First-principles data

B2 CaPd | DFT-LDA | atomic volume 20 Å^3/atom
delafossite CuScO2 in No. 166 | DFT (PBEsol) | atomic volume 13 Å^3/atom [measured: volume 12.75 Å³/atom (diffraction)]
Rb3RuO3 in No. 63 | r2SCAN meta-GGA | atomic volume 22 Å^3/atom
InGa2P3 in No. 186 | GFN1-xTB (tight binding) | atomic volume 23 Å^3/atom
HgCd3Te4 in No. 25 | DFT (PBEsol) | atomic volume 34 Å^3/atom
Ir32In15AlB32 in No. 12 | r2SCAN meta-GGA | atomic volume 13 Å^3/atom
molybdite (MoO3) | r2SCAN+U | atomic volume 13 Å^3/atom [measured: volume 12.69 Å³/atom (diffraction)]
CuZrF6 in P-1 | r2SCAN meta-GGA | atomic volume 14 Å^3/atom